According to HSE06, the (11-20) surface plane of CaAlSiH in #156 (10.3 Å film) has a surface ionization energy of 4.5 eV.

At the r²SCAN+U level, MgPaPuO6 in #163 shows a calculated least direct gap of 1.83 eV and a calculated band gap with spin-orbit coupling of 1.67 eV.

At the r²SCAN level, La2RuPdN in #123 shows a resistivity times mean free path along worst axis of 25.4 ×10⁻¹⁶ Ω m².

At the r²SCAN+rVV10 and r²SCAN level, Ag2MgSnSe4 in #121 shows an electron Frohlich coupling of 0.222, an electron polaron binding of 6.0 meV, an electron polaron mass of 0.10 m_e, a hole Frohlich coupling of 0.555, a hole polaron binding of 15 meV and a hole polaron mass of 0.79 m_e.

According to r²SCAN, SrPbHgO2Cl2 in Cm has an elastic constant (C44) of 20.9 GPa, an elastic constant (C55) of 11.4 GPa, an elastic constant (C66) of 13.4 GPa, an elastic constant (C15) of 0.6 GPa, an elastic constant (C25) of 0.7 GPa and an elastic constant (C35) of -2.3 GPa.

At the r²SCAN level, La2Pd2Au in Cmmm shows a colour CIELAB (L*) of 70, a colour CIELAB (a*) of 5, a colour CIELAB (b*) of 2 and a colour CIELAB (C*) of 5.

According to r²SCAN, Cu2S (dicopper sulfide) in #62 has a field gradient Vzz (S) of 2.61 ×10²¹ V/m², a field gradient's asymmetry (S) of 0.91, a quadrupole coupling size (S) of 4.37 MHz and a highest NQR line (S) of 2.47 MHz.

At the r²SCAN+rVV10 level, silicon-nitrogen glass (88 at.% Si and 12 at.% N, density 2.424 g/cm³) (remark: a learned potential made the glass; this method failed its lab check; its conductivities tend to be low) shows a Allen-Feldman thermal conductivity (100 K) of 0.461 W/(m K), a Allen-Feldman thermal conductivity (150 K) of 0.618 W/(m K), a Allen-Feldman thermal conductivity (200 K) of 0.708 W/(m K), a Allen-Feldman thermal conductivity (250 K) of 0.762 W/(m K), a Allen-Feldman thermal conductivity (400 K) of 0.834 W/(m K) and a Allen-Feldman thermal conductivity (500 K) of 0.853 W/(m K).

At the r²SCAN level, Lu2Ni3Si5 in #72 shows a resistivity times mean free path along worst axis of 33.7 ×10⁻¹⁶ Ω m².

At the r²SCAN+rVV10 level, ordered Mg0.2Cd0.8Te in #160 shows a mean electron mass of 0.12 m_e.

At the r²SCAN level, PtSn4 in #125 shows a permittivity at 633 nm (ε1) of -15 and a permittivity at 633 nm (ε2) of 33.

According to r²SCAN+rVV10 with HSE06 band edges, a WSe2(0001)/Sm2O2Te(101) junction (remark: 4f levels left out) has a valence offset (film less substrate) of -0.95 eV and a conduction offset (film less substrate) of -1.56 eV.

According to r²SCAN, Sc2TiGaN in #123 has a shear modulus of 90.0 GPa, a Young's modulus of 219 GPa, a Poisson ratio of 0.22, a density of 4.68 g/cm³, a hydrostatic bulk modulus of 127 GPa and a universal anisotropy index of 0.11.

At the r²SCAN level, Mn3IrGe in P213 shows a calculated band gap of 0.0 eV.

At the PBEsol level, a (100) film of Co3Pt2Ni4 (about 11 Å thick (on the ordered crystal's own axes), with Fe for the outermost Ni) shows a calculated band gap of 0.0 eV.

According to r²SCAN+U, Cs2NiPd3F12 in #12 has an energy above hull of 22 meV/atom and a density of 4.80 g/cm³.

At the r²SCAN level, Fe2Al13 in #2 shows a bulk modulus of 100 GPa.

At the WC level, Cu6MgAl in #225 (on the lattice of Pt6MgAl) shows a calculated band gap of 0.0 eV.

According to r²SCAN, Ga4SnS7 in #31 has a volume of 24 Å³/atom. In the lab, Ga4SnS7 (Pc) shows a volume of 22.91 Å³/atom (293 K, diffraction).

According to GW (G0W0 from r²SCAN), orthorhombic silicon monophosphide in #36 has a calculated least direct gap of 2.24 eV, a quasiparticle weight at valence top of 0.77 and a quasiparticle weight at conduction bottom of 0.79. In the lab, it shows a band gap of 1.71 eV.

At the r²SCAN level, Sr3Mo2N6 in Imm2 shows a hole mass (along c) of 0.96 m_e, a hole mass (along a) of 2.0 m_e and a hole mass (along b) of 37 m_e.

According to r²SCAN, La2MgIr4Ge3 in #115 has a states at the Fermi level per eV per atom of its element (La 5d) of 0.89, a states at the Fermi level per eV per atom of its element (La 4f) of 0.11, a states at the Fermi level per eV per atom of its element (Ir 5d) of 0.50, a states at the Fermi level per eV per atom of its element (Ge 4s) of 0.050 and a states at the Fermi level per eV per atom of its element (Ge 4p) of 0.53.

At the HSE06 on a learned potential's paths level, F diffusing interstitially in Sr3La(CN2)2F5 in #8 (ion charge: -1, path: the easiest) shows a migration barrier of 0.36 eV.

According to r²SCAN+rVV10, C16H12CdN6S4 in #14 has an electrons per atom (filled shells, Cd 4d) of 10, a band centre from the valence band top (filled shells, Cd 4d) of -6.96 eV, an electrons per atom (filled shells, C 2p) of 2.5, a band centre from the valence band top (filled shells, C 2p) of -5.19 eV, an electrons per atom (filled shells, N 2p) of 3.5 and a band centre from the valence band top (filled shells, N 2p) of -4.18 eV.

At the HSE06 + spin-orbit coupling level, the junction between AlAsP (62.5% P) and GaAsP (43.75% P) (substrate: GaAs(001)) shows an electron barrier from the first layer into the second of 0.425 eV, a hole barrier from the first layer into the second of -0.649 eV, a calculated first layer's gap of 1.895 eV and a calculated second layer's gap of 1.672 eV.

According to r²SCAN, Ag2CuInSe4 in #121 has a states at the Fermi level per eV per atom of its element (Ag 4d) of 0.18, a states at the Fermi level per eV per atom of its element (Cu 3d) of 0.76, a states at the Fermi level per eV per atom of its element (In 5s) of 0.005, a states at the Fermi level per eV per atom of its element (In 5p) of 0.026 and a states at the Fermi level per eV per atom of its element (Se 4p) of 0.66.

According to HSE06, the (11-1) surface plane of LuCu2O4 in #15 (terminated by O over O and 3 Cu, from the bulk band edges) has a surface ionization energy of 8.4 eV.

At the LDA level, BaAu2Pb2 in #11 shows a calculated band gap of 0.0 eV.

At the HSE06 level, Rb2MnF5 in #123 shows a sizes of the largest moments within atomic spheres (Mn) of 3.29 μB. When it is measured, the ordered moment is 3.3 μB (for Mn, neutron powder diffraction).

According to r²SCAN, the (010) surface plane of double perovskite Ca2AlTaO6 (terminated by 2 O over Ca) has a surface energy of 1.6 J/m2.

According to r²SCAN+U, CuMnP2O7 in C2 has an electrons per atom (filled shells, Cu 3d) of 9.2, a band centre from the valence band top (filled shells, Cu 3d) of -2.38 eV, an electrons per atom (filled shells, Mn 3d) of 5.1, a band centre from the valence band top (filled shells, Mn 3d) of -2.50 eV, an electrons per atom (filled shells, P 3p) of 0.9 and a band centre from the valence band top (filled shells, P 3p) of -6.63 eV.

According to r²SCAN + spin-orbit coupling, CsCdAlF6 in #74 has a valence spin splitting of 0.00 meV, a valence spin splitting coefficient α of 0.00 eV Å, a conduction spin splitting of 0.00 meV and a conduction spin splitting coefficient α of 0.00 eV Å.